compound	space group	experiment	method	remark	heat of formation [eV per atom]
Rb2SnW3O12	C2, #5	-	DFT (r2SCAN)	-	-2.30
TiOsGe	Ima2, #46	-	DFT (r2SCAN)	-	-0.58
ordered Ni3Ga0.75Al0.25	P4/mmm, #123	-	DFT (r2SCAN)	-	-0.32
Ir3B2	Fdd2, #43	-	DFT (r2SCAN)	-	-0.21
Hf5NiSb3	P63/mcm, #193	-	DFT (r2SCAN)	-	-0.58
hafnium carbodiimide	Pbcn, #60	-	r2SCAN+rVV10	-	-0.65
SrMg3Rh	Pm-3m, #221	-	DFT (r2SCAN)	-	-0.26
TiMo6Se6S2	R-3, #148	-	DFT (r2SCAN)	-	-0.71
marcasite-type iron diselenide	Pnnm, #58	formation enthalpy = -109 kJ/mol (at 298 K)	LAK	-	-0.24
ScHfO2	P63/mmc, #194	-	DFT (r2SCAN)	-	-2.68
InSn4Te5	R-3m, #166	-	DFT (r2SCAN)	-	-0.28
NaClF	I4/mmm, #139	-	DFT-PBEsol	-	-1.78
FeNiRh2	P4/mmm, #123	-	DFT (r2SCAN)	-	-0.09
BaCd2C3N6	C2/m, #12	-	DFT (LDA)	doubtful: it includes the strain energy of another functional's geometry	-0.34
Sc6CN2S3	C2/m, #12	-	DFT (r2SCAN)	-	-1.94
Sr2YS3	P-3m1	-	OFR2	doubtful: it includes the strain energy of another functional's geometry	-2.25
Pd3PtS4	Fmmm	-	PET-OMAD-S (machine-learned potential)	-	-0.43
cubic Laves phase LaRh2	-	-	optB86b-vdW	-	-0.70
Cs2Cu2ZrTe4	C222, #21	-	MS1	doubtful: it includes the strain energy of another functional's geometry	-0.81
BaMgO2	P4/nmm, #129	-	DFT (LDA)	doubtful: it includes the strain energy of another functional's geometry	-3.01
ErHP4O12	P21/c, #14	-	DFT (r2SCAN)	-	-2.51
Zr3Cu2Zn9	Immm, #71	-	DFT (r2SCAN)	-	-0.27
Hf8Ru3Ni	P4/mmm, #123	-	BLYP	doubtful: it includes the strain energy of another functional's geometry	-0.44
rutile nickel fluoride	P42/mnm, #136	formation enthalpy = -657 kJ/mol (tetragonal, 298 K)	r2SCAN+D4	-	-2.27
Fr3ZnH5	I4/mcm, #140	-	DFT (r2SCAN)	-	-0.27
YWO4	I41/a	-	DFT-PBEsol	-	-2.72
monoclinic UFeGe	P21/m, #11	-	DFT (r2SCAN)	-	-0.31
CaNb10O18	Pc	-	DFT (r2SCAN)	-	-2.76
Sn4S4Se3Te	P3m1, #156	-	rev-vdW-DF2	-	-0.37
KCe2NbO6	C2/m, #12	-	r2SCAN+U	-	-3.37
Rh3Sb	I4/mmm, #139	-	DFT (r2SCAN)	-	-0.22
Sc2MgNi2	Immm, #71	-	DFT (r2SCAN)	-	-0.33